HfSe2 (space group R-3m, no. 166), 2D sheet, 2 layers
functional: r2SCAN+D3(BJ)
CBM depth below vacuum: 5.02 eV

Li7NbO6 (11-26) (space group R3, no. 146), terminated by 2 O over Li4NbO, from the bulk band edges
functional: DFT-r2SCAN
CBM depth below vacuum: 1.10 eV

ordered CdS0.2Se0.8 (100) (space group I-4m2, no. 119), 8.5 Å film
functional: optB86b-vdW
CBM depth below vacuum: 4.52 eV

AgAlGeO4 (110) (space group I-4, no. 82), terminated by O over AgAl, from the bulk band edges
functional: DFT-HSE06
CBM depth below vacuum: 4.69 eV

Sr3CuRhO6 (010) (space group C2/c, no. 15), terminated by Sr2O2 over Sr, from the bulk band edges
functional: DFT-r2SCAN
CBM depth below vacuum: 2.62 eV

swedenborgite (NaBe4SbO7), (0001) surface plane, terminated by Be over NaO3, from the bulk band edges
functional: DFT-HSE06
CBM depth below vacuum: 0.99 eV

Cu2AlBS4 (100) (space group I-4, no. 82), 7.6 Å film
functional: DFT-HSE06
CBM depth below vacuum: 4.08 eV

Ni(OH)2 (space group P-3m1), (0001) surface, ending in H over O, from the bulk band edges
functional: r2SCAN+U+rVV10
CBM depth below vacuum: -0.15 eV

T-La2CuO4 (101) (space group I4/mmm, no. 139), terminated by CuO over O, from the bulk band edges
functional: DFT-r2SCAN
CBM depth below vacuum: 3.79 eV

BiSeI (space group P21/m), sheet, 3 layers
functional: r2SCAN+D3(BJ)
CBM depth below vacuum: 4.52 eV
measured: BiSeI (Pnma): surface electron affinity 4.1 eV (film, UPS ionisation energy minus the measured optical gap)

CaGa2As2 (10-11) (space group R-3m, no. 166), terminated by half a layer of Ca over As, from the bulk band edges
functional: DFT-HSE06
CBM depth below vacuum: 2.28 eV

Mg2Sn3O8 (space group P63mc), (21-30) surface, ending in O over half a plane of O and Sn2O2, from the bulk band edges
functional: DFT-HSE06
CBM depth below vacuum: 3.74 eV